Computed values

When C$_{19}$H$_{11}$NO$_3$ in P-1 is calculated with r²SCAN+rVV10, the 2p orbital population per N atom (occupied states) is 3.1 and the occupied N 2p band center relative to the valence band maximum is -5.47 eV. When Sr2Mg3In4Al in P-4m2 is calculated with r²SCAN, the ε$_2$^inter(0.5 eV) is 37, the ε$_2$^inter(0.75 eV) is 23, the ε$_2$^inter(1 eV) is 25, the ε$_2$^inter(1.25 eV) is 22, the ε$_2$^inter(1.5 eV) is 22 and the ε$_2$^inter(2 eV) is 21. We ran r²SCAN on Na$_3$In$_3$SnS$_8$ in R-3m and found that its conduction-band density-of-states effective mass is 0.50 mₑ, its effective DOS N$_c$ (T = 300 K) is 9e+18 per cm³, its gap to the next-higher conduction band is 0.37 eV, its effective mass of holes is 0.95 mₑ, its hole density-of-states effective mass is 6.4 mₑ and its N$_V$ (300 K) is 4.1e+20 per cm³. When La$_4$O$_5$ in P-3m1 is calculated with r²SCAN, the ρ is 6.33 g/cm³, the decomposition energy (negative if stable) is 8 meV/atom, the cohesion energy is 6.73 eV per atom and the DOS at E$_F$ is 0.08 per eV per atom. When Sr$_2$CdAu in Amm2 is calculated with r²SCAN, the ΔH$_f$ is -0.55 eV per atom. We ran r²SCAN on LaAg$_3$ in P6$_3$/mmc and found that its spectral width of the indefinite-permittivity range is 0.00 eV and its ⟨ε$_2$^inter⟩ (800–2500 nm) is 39. When LaYIr$_2$P$_2$O$_2$ in P4mm is calculated with r²SCAN, the Fermi-level density of states is 0.24 per eV per atom. When Sr$_3$Ca$_{12}$Mg in P4/mmm is calculated with r²SCAN, the average Bader charge of Sr is 0.87 e, the average Bader charge of Ca is 0.00 e and the average Bader charge of Mg is -2.60 e. When MgTe (zincblende, F-43m) is measured, the band gap is 3.4 eV (direct, low temperature). We ran HSE06 on magnesium telluride in P4$_2$/mnm and found that its calculated lowest direct band-gap energy E$_{dir}$ is 3.277 eV. When VAlF$_5$(001) surface in Immm (11.3 Å film) is calculated with HSE06, the highest spin moment of any atom is 2.425 Bohr magnetons. We ran r²SCAN on GdAl in Pbcm and found that its Drude plasma frequency is 2.06 eV, its Fermi velocity v$_F$ (rms) is 2.58 ×10⁵ m/s, its bulk resistivity × electron mean free path is 33.0 ×10⁻¹⁶ Ω m², its smallest intraband plasma frequency is 1.50 eV, its largest principal plasma frequency is 2.80 eV and its ρλ product along the best axis is 19.2 ×10⁻¹⁶ Ω m². When Y$_2$Cu$_3$Si in Pmm2 is calculated with r²SCAN, the second-order elastic constant C$_{44}$ is 43.4 GPa, the second-order elastic constant C$_{55}$ is 32.5 GPa and the second-order elastic constant C$_{66}$ is 46.3 GPa. We ran r²SCAN+D3(BJ) on C$_6$H$_{12}$P$_2$O$_8$ in P-1 and found that its ΔH$_f$ is -0.65 eV per atom. We ran HSE06 on N on O's site next to a vacancy of O in HfSiO4 in I41/amd and found that its metastable (4+/3+) charge transition level above the VBM is 0.41 eV, its metastable (4+/3+) charge transition level below the CBM is 6.83 eV, its metastable (1+/0) charge transition level above the VBM is 4.00 eV, its metastable donor ionization energy (1+/0) is 3.24 eV, its metastable acceptor ionization energy (0/1−) is 3.52 eV and its metastable (0/1−) charge transition level below the CBM is 3.72 eV. We ran MS-B86bl on GeSi$_3$C$_3$ in R3m (remark: doubtful: it includes the strain energy of another functional's geometry) and found that its ΔH$_f$ is 0.50 eV per atom. When the point defect v$_\text{Ba}$ in Ba$_2$YAlSe$_5$ in P-1 (site 2i at 0.13 0.48 0.29) is calculated with r²SCAN+rVV10 with HSE06 band edges (remark: further charges may be stable), the (3+/2+) charge transition level above the VBM is 0.10 eV, the (3+/2+) charge transition level below the CBM is 2.44 eV, the (2+/1−) charge transition level above the VBM is 0.34 eV, the (2+/1−) charge transition level below the CBM is 2.19 eV, the (1−/2−) charge transition level above the VBM is 0.84 eV and the (1−/2−) charge transition level below the CBM is 1.70 eV. When Tl2BiP2S7 (C2/c) is measured, the volume is 25.30 Å³/atom (175 K, diffraction). We ran HSEsol on Tl2BiP2S7 in C2/c and found that its volume per atom is 25.6 Å³ per atom. We ran r²SCAN+rVV10 on K$_2$NaInP$_2$ in Ibam and found that its second-order elastic constant C$_{11}$ is 50.3 GPa, its second-order elastic constant C$_{12}$ is 18.3 GPa, its second-order elastic constant C$_{13}$ is 11.7 GPa, its second-order elastic constant C$_{22}$ is 48.1 GPa, its second-order elastic constant C$_{23}$ is 19.4 GPa and its second-order elastic constant C$_{33}$ is 56.4 GPa. When the NdSe$_2$(100) (P2$_1$/c)/Mg$_3$P$_2$(100) (Ia-3) interface is calculated with r²SCAN+rVV10, the work per unit area to separate the interface into two free surfaces is 0.68 J/m², the shortest interfacial contact distance is 2.60 angstrom and the interface dipole Δ is 0.83 eV. As measured, SiC (6H, P63mc) has a thermal conductivity of 490 W/(m K) (single crystal, in the basal plane, 300 K, high purity). When 2H-silicon carbide in P6$_3$mc (temperature: 300) is calculated with r²SCAN, the LTC in the direction of easiest heat flow at room temperature from the phonon Boltzmann equation at the r2SCAN level is 501.33 W/(m K), the isotopically pure average lattice thermal conductivity at room temperature (r2SCAN, BTE) is 537.61 W/(m K), the 4-phonon to total scattering rate ratio for heat-carrying modes (phonon BTE, r2SCAN, 300 K) is 1.2 %, the r2SCAN BTE mean free path Λ$_{50}$ at 50% thermal conductivity accumulation at room temperature is 946.8 nm, the κ$_{lat}$ along the a axis at room temperature from the phonon Boltzmann equation in r2SCAN is 501.33 W/(m K) and the b-axis lattice thermal conductivity at room temperature from the Boltzmann transport equation with r2SCAN is 501.33 W/(m K). We ran r²SCAN with HSE06 band edges on the point defect v$_\text{O}$ in lanthanum zirconate in C2/m (site 2c at 0 0 0.5, in the growth that favours it most) and found that its formation energy at the VBM for charge state -4 is 23.69 eV. We ran rSCAN on BaInAs in P3m1 and found that its reciprocal of the direction-averaged inverse hole effective mass is 0.332 mₑ. When Ni$_6$InGaN in I-4m2 is calculated with PBEsol, the volume per atom is 11.2 Å³ per atom. When InBiPo in Pnma is calculated with r²SCAN+rVV10, the EFG tensor eigenvalue V$_{zz}$ for In is -11.6 ×10²¹ V/m², the η$_Q$(In) is 0.05, the absolute value of the nuclear quadrupole coupling constant of indium is 217 MHz, the highest ν$_{NQR}$(In) is 36.2 MHz, the EFG tensor eigenvalue V$_{zz}$ for Bi is -15.5 ×10²¹ V/m² and the η$_Q$(Bi) is 0.07.